First-principles data

According to r2SCAN+D4, Be in P63/mmc (at 6 GPa) has a volume of 7.5 Å^3/atom. When Be (P63/mmc) at ambient pressure is measured, the volume is 8.11 Å³/atom (diffraction). At the DFT (r2SCAN) level, Ba2ZrB4O10 in C2 shows a volume of 10.6 Å^3/atom. According to DFT (r2SCAN), YNi3Sn2 in P6/mmm has a volume of 17.5 Å^3/atom. According to DFT (LDA), YNiSb in F-43m has a volume of 19.9 Å^3/atom. In experiments on it, the volume is 20.96 Å³/atom (diffraction).